formula & space group & case & functional & result & expt. \\
\hline
LiMnRhAs & F-43m & - & DFT-r2SCAN & theoretical density 7.25 g/cm^3; cohesive energy per atom 3.77 eV per atom; total DOS at the Fermi energy 0.36 per eV per atom & - \\
trigonal NaCuMnTe2 & #156 & - & DFT-r2SCAN & highest magnetic moment on any atom 4.22 μ_B; magnetisation μ_0M 0.00 T; E(lowest non-FM order) − E(FM) -79 meV per magnetic atom & - \\
tetragonal silver iodide & - & - & r2SCAN+rVV10 & cell volume per atom 31.1 Å^3/atom & AgI (P6mm): volume 34.45 Å³/atom (diffraction) \\
trigonal ordered Sc0.5In0.5N & #156 & -3% (0001) biaxial strain & DFT-PBEsol & elastic stiffness coefficient c33 225.9 GPa; elastic stiffness coefficient c44 34.67 GPa; strain energy per atom 19.23 meV per atom; avg. in-plane stress (+ = tension) -7.200 GPa; ν (Hill average) 0.372; polycrystalline longitudinal sound velocity 6.394 km/s & - \\
tetragonal BaAl4 & #139 & - & DFT-PBEsol & cell volume per atom 23.0 Å^3/atom & - \\
orthorhombic LiBaBr3 & #40 & - & r2SCAN+rVV10 & energy above the lowest-energy combination of other phases 21 meV per atom & - \\
rhombohedral PbSnSe2 & #166 & - & DFT-PBEsol & bulk modulus B 55 GPa & - \\
1T-PtSe2 & P-3m1 & sheet, 5 layers & DFT (LDA) & electron work function 5.02 eV & - \\